Within GGA-PBEsol, Ru12AlSi3 (space group #123) (remark: without LO-TO splitting) is found to have a highest optical phonon frequency at Γ of 304 cm⁻¹.

KGdZnTe3 (space group #63) was studied in r2SCAN+rVV10, where its a-axis electron effective mass equals 1.3 m₀, its electron m* (∥ c) equals 3.0 m₀ and its electron effective mass m_e* along the b direction equals 4.5 m₀.

Electrons as charge carriers in SrNi2S4 (space group #11) was studied in r2SCAN + spin-orbit coupling (remark: The undoped crystal's own electrons and holes change the coefficient by 10 μV/K or more up to 10¹⁸ per cm³ at 600 K and up to 10¹⁹ at 900 K, and the second set's often at heavier doping and lower temperature too. Those values hang on the gap, and on giving electrons and holes the same relaxation time. r2SCAN usually makes a gap too narrow), where its maximum power factor per unit relaxation time (PF/τ) at 300 K equals 5.1 ×10¹⁰ W/(m K² s), its maximum power factor per unit relaxation time (PF/τ) at 600 K equals 13 ×10¹⁰ W/(m K² s) and its maximum power factor per unit relaxation time (PF/τ) at 900 K equals 20 ×10¹⁰ W/(m K² s).

a WTeSe/MoSeS heterobilayer was studied in HSE06 with r2SCAN's spin-orbit shift, where its computed band gap E_g of MoSeS equals 1.94 eV and its computed band gap E_g of WTeSe equals 1.49 eV.

Ti3Fe2Rh3Sn3 (space group #156) (double counting: fixed, bands: r2scan, kelvin: 600) was studied in r2SCAN+DMFT at 600 K with a fixed double counting, where its smaller of the magnetic-ion shares of the valence and conduction band edge states in DMFT, taken as 0 when no gap exists or a wide band sets it equals 0.00 %.

Y3BiO7 (space group Cmcm) was studied in r²SCAN, where its formation energy from the elements equals -3.0 eV atom⁻¹.

Within r²SCAN, HfTiZn (space group #123) is found to have a ρλ along the worst axis of 23.9 ×10⁻¹⁶ Ω m².

a (110)-oriented VIrAl2 surface (space group #225) (d_slab = 4.3 Å) was studied in PBEsol+DMFT, where its maximum long-time d-shell magnetic moment in the paramagnetic phase equals 1.519 μB, its largest instantaneous d-shell moment m_inst equals 2.366 μB and its quasiparticle mass renormalization equals 2.059.

Within r2SCAN+rVV10, NaTbMgZr2B5 (space group #166) is found to have a volume per atom of 15 Å³/atom.

Ta2NiRh5 (space group Pbam) was studied in r²SCAN, where its Ni-site μ_spin magnitude (incl. SOC) equals 0.14 μB and its total spin magnetic moment with spin-orbit coupling equals 0.25 μB per formula unit.

Pt6Cu5P (space group #12) was studied in r²SCAN, where its ρλ along the worst axis equals 15.7 ×10⁻¹⁶ Ω m².

A barium-for-silicon substitution in 3C-silicon carbide (space group #216) (optimal growth conditions for forming the defect) was studied in r2SCAN with HSE06 band edges, where its formation energy ΔE_f with the Fermi level at the center of the bandgap equals 9.63 eV.

Within r2SCAN+D4, AgSb2Te4 (space group #166) is found to have a mass density of 6.80 g cm⁻³, an E_compound − E_competing phases of 0 meV atom⁻¹ and a total DOS at the Fermi energy of 0.41 per eV per atom.

Within HSE, Rb2Pa2PuTe6 (space group #12) is found to have a computed band-gap energy of 0.4 eV.

Within r²SCAN, B2 PdAl (space group #221) is found to have a DOS at the Fermi level of 0.30 per eV per atom.

Within r2SCAN+rVV10, Pt2Si3(0001)/Fe3Al2Si4(001) is found to have an interfacial work of separation of 3.44 J/m2, a shortest interatomic distance across the interface of 2.15 Å and a V_CPD of 0.669 eV.

Within GGA-PBEsol, Co2CuIn (space group #123) (remark: doubtful: it relaxed to a cell whose proportions differ from the given one's by over 8%; without LO-TO splitting) is found to have a highest optical phonon frequency at Γ of 258 cm⁻¹.

Within r²SCAN, Y2Ni5Zn12 (space group R-3m) is found to have a modulus of rigidity (G) of 54 GPa and a Young's modulus (Y) of 141 GPa.

K4BaBr6 (space group #63) was studied in r2SCAN + spin-orbit coupling, where its SOC-induced valence-band spin splitting equals 0.00 meV, its spin-splitting parameter α of the valence band equals 0.00 eV Å, its conduction band spin-splitting energy equals 0.00 meV and its spin-splitting coefficient α for conduction electrons equals 0.00 eV Å.

Within r²SCAN, La14Ru3Pt6 (space group #156) is found to have a DOS at the Fermi level of 0.89 per eV per atom.

Zn4Al3 (space group #2) was studied in r²SCAN, where its minimum Zn–Al interatomic distance equals 2.74 Å and its shortest Zn–Zn bond length equals 2.74 Å.

Within r2SCAN+rVV10, RbPu2SbS8 (space group Cm) is found to have a band center ε_5s − E_VBM of occupied Sb states of -8.08 eV, a 5p orbital population per Sb atom (occupied states) of 2.4, a 3p orbital population per S atom (occupied states) of 4.4 and a band center ε_3p − E_VBM of occupied S states of -2.58 eV.

MgHf2In5 (space group #55) was studied in r²SCAN, where its plasma frequency ω_p equals 4.67 eV, its root-mean-square Fermi velocity equals 7.02 ×10⁵ m/s, its electrical resistivity times electron MFP equals 17.4 ×10⁻¹⁶ Ω m², its lowest plasma frequency ω_p equals 4.28 eV, its maximum plasma energy ħω_p equals 5.01 eV and its ρ_0λ along the best axis equals 16.5 ×10⁻¹⁶ Ω m².

NaAgSe (space group Pnma) was studied in HSE, where its computed smallest direct gap equals 0.81 eV and its bandgap calculated with spin–orbit coupling (SOC) equals 0.77 eV.

Within r2SCAN+rVV10 shifted to the HSE06 gap, cesium tin iodide (CsSnI3) (space group #62) is found to have a computed energy difference ΔE (absorption onset minus band gap) of 0.06 eV, an optical absorption edge at 10 μm⁻¹ (direct transitions only) of 1.96 eV, an α_direct at λ = 589 nm of 13 per μm and a maximum theoretical PV efficiency for a 0.5-micrometer-thick absorber (direct absorption only) of 30.0 %.

Within r²SCAN, the 99Ru Mössbauer spectrum of Nb6CrRu (space group #139) is found to have an isomer shift (IS) at the Ru site relative to Ru metal of 0.14 mm/s, a Ru quadrupole coupling constant of -0.18 mm/s, a principal EFG component V_zz at the Ru site of -2.31 ×10²¹ V/m² and a η_Q(Ru) of 0.00.

As measured, La2Zr2O7 (Fd-3m) has a bulk modulus of 168 GPa (powder, synchrotron XRD in a diamond anvil cell). Within r2SCAN+rVV10, La2Zr2O7 (space group Fd-3m) is found to have a bulk modulus B of 173 GPa.

Within r²SCAN, PdIn4 (space group #139) is found to have a mean Pd Bader volume of 21.5 Å3 and a mean In Bader volume of 25.3 Å3.

S on O's site in ZnPt3O6 (space group Cmmm) (site 8p at 0.21 0.37 0, in equilibrium with the phases into which the crystal would decompose) was studied in r2SCAN with HSE06 band edges, where its ΔE_f(q = 0) with the Fermi energy at the VBM equals 3.69 eV.

NaTlMnCl5 (space group #15) was studied in r2SCAN+U+rVV10, where its principal EFG component V_zz at the Mn site equals 2.41 ×10²¹ V/m², its η_Q(Mn) equals 0.02, its Mn NQCC (absolute value) equals 19.2 MHz and its highest pure quadrupole resonance frequency of manganese equals 5.77 MHz.

An iron-for-zinc substitution in ecandrewsite (zinc metatitanate) was studied in r2SCAN with HSE06 band edges (remark: further charges may be stable), where its photoluminescence linewidth at 300 K for recombination of a valence-band hole with the defect in charge state 0 equals 0.55 eV.

Within r2SCAN+rVV10 with HSE06 band edges, the CaO(001)–TiAl(101) interface is found to have a barrier height Φ_Bn of 1.46 eV.